{"formula": "elemental tantalum", "sg": "Im-3m", "xc": "r²SCAN", "ħΩ_p [eV]": 8.9, "rms Fermi velocity [×10⁶ m/s]": 0.67, "DOS at EF summed over both spin channels [per eV per atom]": 1.22, "EPC constant λ": 1.02, "transport electron-phonon coupling constant": 0.98, "energy below which phonons contribute 50% of the transport coupling constant λtr [meV]": 13, "experiment": "plasma energy = 7.2 eV (295 K, Drude fit), electron–phonon coupling constant = 0.78 (inversion of superconducting tunnelling spectra)"}
{"formula": "NaCuO", "sg": "C2/m", "xc": "r²SCAN", "theoretical density [g/cm³]": 3.43, "atomisation energy per atom [eV per atom]": 3.64}
{"formula": "molybdenum sulfoselenide", "sg": "P-3m1", "case": "Se_S, in the growth regime where the defect forms most readily", "xc": "r2SCAN+rVV10 with HSE06 band edges", "formation energy with the Fermi level at midgap [eV]": -0.05}
{"formula": "RbAg2ThCl8", "sg": "P-1", "xc": "r2SCAN+rVV10", "electron effective mass mn* (density of states) [m0]": 8.1, "conduction band effective density of states Nc at 300 K [cm^-3]": 5.7e+20, "splitting between the lowest CB and the next like-spin CB [eV]": 3.58, "hole effective mass [m0]": 1.0, "DOS effective mass m*_DOS (holes) [m0]": 4.2, "valence band effective density of states Nv at 300 K [cm^-3]": 2.2e+20}
{"formula": "MgAuAs", "sg": "P63mc", "xc": "r²SCAN", "volume [Å^3/atom]": 22.3}
{"formula": "Sc2GeC", "sg": "P63/mmc", "xc": "GGA-PBEsol", "density of states N(E) averaged over approximately EF ± 0.2 eV [states/eV per atom]": 0.290, "modulus of rigidity (Hill average) [GPa]": 75.33, "Young's modulus E in the Hill approximation [GPa]": 183.6, "elastic constant C11 [GPa]": 210.1, "elastic constant C12 [GPa]": 67.40, "elastic constant C13 [GPa]": 50.11}
{"formula": "BaVAs2O8", "sg": "P21/c", "case": "at 300 K", "xc": "r2SCAN+U", "frequency at 50% cumulative lattice thermal conductivity [1/cm]": 39, "frequency at 90% cumulative lattice thermal conductivity [1/cm]": 306}
{"formula": "NaYGeO4", "sg": "Pnma", "xc": "HSE", "high-frequency dielectric constant": 2.95, "RI": 1.72, "double refraction": 0.037, "below-gap reflectance": 0.070, "electronic dipole polarizability [Å³ per formula unit]": 9.08}
{"formula": "beta-TeI", "sg": "C2/m", "xc": "r2SCAN+rVV10", "shear modulus of elasticity [GPa]": 9, "elastic modulus [GPa]": 22}
{"formula": "CaCu3Ir4O12", "sg": "Im-3", "case": "neutral Cu vacancy, Cu-rich", "xc": "r²SCAN", "unrelaxed formation energy E_f [eV]": 2.43, "net moment change [μB]": 2.8}
{"formula": "C4H6N4O3S2", "sg": "P-1", "case": "at 4 GPa", "xc": "rVV10", "remark": "doubtful", "harmonic average of the effective mass of holes over crystal directions [m0]": 4.183}
{"formula": "ordered HfSe1.5S1.5", "sg": "Pm", "xc": "r2SCAN+rVV10 and r2SCAN", "largest thickness-shear coupling k² [%]": 0.2, "maximum e31,f of a clamped film [C/m²]": 0.08, "maximum harvesting FOM (e31,f)²/(ε_0ε_r) [GPa]": 0.05}
{"formula": "V3Ni20B6", "sg": "Fm-3m", "xc": "r²SCAN", "shortest Ni–B distance [Å]": 2.04, "shortest V–Ni distance [Å]": 2.36}
{"formula": "CuGa3O6", "sg": "P21/c", "xc": "r²SCAN", "total magnetic moment per atom [Bohr magnetons per atom]": 0.00}
{"formula": "Ca6Mg2P", "sg": "Fm-3m", "xc": "r²SCAN", "calculated band-gap energy [eV]": 0.00}
{"formula": "BaSr3Y2Os2O12", "sg": "Pn-3", "xc": "r²SCAN", "volume [Å^3/atom]": 14.1}
{"formula": "C18H12Br2F4N2", "sg": "P-1", "xc": "r2SCAN+rVV10", "effective hole mass 4° away from the [1−10] direction [m0]": 1.2, "effective hole mass 18° away from the [111] direction [m0]": 8.2, "hole mass 19° off the ab-plane normal [m0]": 9.9}
{"formula": "V4AlC2As", "sg": "P-6m2", "xc": "r²SCAN", "mean Bader charge on vanadium atoms [e]": 1.19, "mean Bader charge on aluminum atoms [e]": -0.27, "mean Bader charge on carbon atoms [e]": -1.78, "mean Bader charge on arsenic atoms [e]": -0.92}
{"formula": "BaLaZn2Si2", "sg": "P-3m1", "case": "(11-20)-oriented surface, slab thickness = 6.4 Å", "xc": "HSE", "WF [eV]": 3.36}
{"formula": "Sc6MgPd5", "sg": "Immm", "xc": "r²SCAN", "electric field gradient (EFG) Vzz at magnesium nuclei [×10²¹ V/m²]": -0.28, "(Vxx − Vyy)/Vzz at the Mg site": 0.14, "unsigned quadrupole coupling constant (QCC) of Mg [MHz]": 1.37, "max. NQR freq. (Mg) [MHz]": 0.409}
{"formula": "ThPaSi2O8", "sg": "I-4m2", "xc": "r2SCAN shifted to the HSE06 gap", "refractive index extrapolated to infinite wavelength": 1.79, "high-frequency dielectric constant": 3.22, "index of refraction n for 589 nm light": 1.81, "long-wavelength birefringence": 0.046, "refractive-index anisotropy at 589 nm": 0.046, "Abbe no.": 57}
{"formula": "Ti3AgTe6", "sg": "R-3", "case": "(11-20)-oriented surface, slab thickness = 6.6 Å", "xc": "HSE", "remark": "doubtful: it includes the strain energy of another functional's geometry", "surface energy [J m⁻²]": 0.36}
{"formula": "calcium fluorotitanate", "sg": "Fm-3m", "xc": "r²SCAN", "ΔEf [eV per atom]": -3.93}
{"formula": "CsS", "sg": "P-62m", "xc": "GGA-PBEsol", "electron band mass [m0]": 0.58}